At the r2SCAN+U level, UWO5 (uranium tungsten oxide) in P2221, #17 shows a heat of formation of -2.82 eV atom⁻¹.

According to r2SCAN meta-GGA, Sr2InSbO6 in P21/c has a heat of formation of -2.42 eV atom⁻¹.

According to r2SCAN+D3(BJ), PdSe2 (palladium selenide) in C2/c, #15 has a heat of formation of -0.33 eV atom⁻¹.

At the r2SCAN meta-GGA level, Rb2Sr(TeO3)2 in R-3m, #166 shows a heat of formation of -1.81 eV atom⁻¹.

At the DFT (PBEsol) level, intermetallic Ta4Pd3Pt3 in Cmmm, #65 shows a heat of formation of -0.50 eV atom⁻¹.

According to r2SCAN meta-GGA, La2ScGe2 in Immm has a heat of formation of -0.87 eV atom⁻¹.

According to r2SCAN meta-GGA, intermetallic NbRhCu4 in F-43m, #216 has a heat of formation of -0.14 eV atom⁻¹.

According to r2SCAN+rVV10, LiBaTmTe3 (lithium barium thulium telluride) in Cmcm, #63 has a heat of formation of -1.72 eV atom⁻¹.

According to r2SCAN meta-GGA, intermetallic HfRhCuZn in I-4m2, #119 has a heat of formation of -0.46 eV atom⁻¹.

At the r2SCAN meta-GGA level, TlTi5Se8 in C2/m shows a heat of formation of -1.29 eV atom⁻¹.

According to HSE06+D3(BJ), HfZr2S2Te2Se2 in Cm, #8 (remark: doubtful: it includes the strain energy of another functional's geometry) has a heat of formation of -1.45 eV atom⁻¹.

At the r2SCAN meta-GGA level, ordered Hf0.75Zr2.25O in R32, #155 shows a heat of formation of -1.50 eV atom⁻¹.

According to r2SCANh, Li6ScZr2N5 in Cm has a heat of formation of -1.17 eV atom⁻¹.

According to r2SCAN meta-GGA, stannite Cu2HgSnSe4 in I-42m, #121 has a heat of formation of -0.33 eV atom⁻¹.

According to r2SCAN meta-GGA, Rb2ZnO2 (rubidium zinc oxide) in Ibam, #72 has a heat of formation of -1.42 eV atom⁻¹.

At the r2SCAN meta-GGA level, intermetallic Nb2MnIr5 in Amm2, #38 shows a heat of formation of -0.61 eV atom⁻¹.

In the lab, IrAl (Pm-3m) shows a formation enthalpy of -185.5 kJ/mol (powder, direct synthesis calorimetry). According to HSE06 hybrid DFT, B2 IrAl in Pm-3m, #221 has a heat of formation of -1.17 eV atom⁻¹.

At the r2SCAN+rVV10 level, Rb2SnI2Br4 in I4/m shows a heat of formation of -1.26 eV atom⁻¹.

At the r2SCAN meta-GGA level, RbYbZrF7 (rubidium ytterbium zirconium fluoride) in Cmcm, #63 shows a heat of formation of -3.90 eV atom⁻¹.

According to r2SCAN+rVV10, Cd3BeSe4 (cadmium beryllium selenide) in I-42m, #121 has a heat of formation of -0.76 eV atom⁻¹.

Experiment gives VC (Fm-3m) a formation enthalpy of -24.35 kcal/mol, or -0.528 eV/atom (298 K, sample of questionable purity and stoichiometry, combustion calorimetry). According to RPA@r2SCAN, VC (vanadium carbide) in Cmcm, #63 (remark: doubtful: it includes the strain energy of another functional's geometry) has a heat of formation of 0.04 eV atom⁻¹.

At the HSE06 hybrid DFT level, intermetallic Mg3Y2Sc in P4/mmm, #123 shows a heat of formation of -0.11 eV atom⁻¹.

At the HSE06 hybrid DFT level, Al2NP in P3m1, #156 shows a heat of formation of -0.77 eV atom⁻¹.

According to r2SCAN+U, WO2F in C2/c, #15 has a heat of formation of -2.28 eV atom⁻¹.